Rb₂LiNbSe₄ (space group No. 70); r²SCAN+rVV10; field gradient Vzz (Rb): 3.14 ×10²¹ V/m²; field gradient's asymmetry (Rb): 0.78; quadrupole coupling size (Rb): 10.1 MHz; highest NQR line (Rb): 5.55 MHz; field gradient Vzz (Li): -0.044 ×10²¹ V/m²; field gradient's asymmetry (Li): 0.54
Ca₃Al₂Si₃O₁₂ (space group No. 230); PBE0; isotropic shear modulus: 107 GPa; isotropic Young's modulus: 265 GPa; isotropic Poisson's ratio: 0.237; elastic constant C11: 319 GPa; elastic constant C12: 92.6 GPa; elastic constant C13: 92.6 GPa; vs experimental value: shear modulus = 107.4 GPa (cubic garnet, ceramic, ultrasonic interferometry), Poisson's ratio = 0.24 (grossular, isotropic mean value for mineral), C11 = 322 GPa (295 K, Brillouin scattering), C12 = 92.2 GPa (grossular garnet, single crystal, 300 K)
Bi3ScO6 (space group R-3), holes; r²SCAN + spin-orbit coupling; Seebeck coefficient at 900 K (doping 1e+18 per cm³): 764 μV/K; Seebeck coefficient at 900 K (doping 1e+19 per cm³): 565 μV/K; Seebeck coefficient at 900 K (doping 1e+20 per cm³): 367 μV/K; Seebeck coefficient at 900 K (doping 1e+21 per cm³): 172 μV/K
α-V₂O₅, Vac_{O} defect, Wyckoff 4e, fractional coordinates (0.25, 0.1, 0.49), defect formation energy minimized over allowed chemical potentials; r²SCAN+rVV10 with HSE06 band edges (remark: further charges may be stable); formation energy with Fermi level at valence band top (charge +2): -3.97 eV; formation energy with Fermi level at valence band top (charge +1): -1.50 eV
La₆TcBr₁₀ (space group No. 2); r²SCAN+rVV10; electron mass (at 19° from [10−1]): 1.9 m_e; electron mass (at 10° from [101]): 5.2 m_e; electron mass (at 8° from the normal to the ac plane): 31 m_e
Ga₂HfSe₄(0001) (space group No. 156); r2SCAN; surface energy: 0.0 J/m2
Mg₃Si₄(BF₄)₆F₁₆ (space group No. 147); G0W0 from r²SCAN, before the exciton; theoretical band gap by G0W0, before the exciton: 14.02 eV
Mg₄Hf₄V₃N₁₁ (space group No. 12); r2SCAN; largest atomic moment: 1.29 μB; magnetisation: 0.00 T; size of the spin polarisation at Fermi level: 0.00 %
VFeRh2 (space group P4/mmm); r2SCAN; states at the Fermi level: 0.72 per eV per atom
Nb2P (space group Pmma); r2SCAN; elastic constant (C44): 125 GPa; elastic constant (C55): 106 GPa; elastic constant (C66): 131 GPa
Al₃As₂Sb (space group No. 119), biaxial ε∥ = -4.5%, (001) plane; PET-OMat-S (machine-learned potential); volume: 24 Å³/atom
single-layer MoSSe (Se side down)/Ni(100); r²SCAN+rVV10; unrelaxed work of separation: 1.436 J/m²; spacing: 2.174 Å; work function of the contact: 5.050 eV; change of vacuum level on adding the sheet: 0.192 eV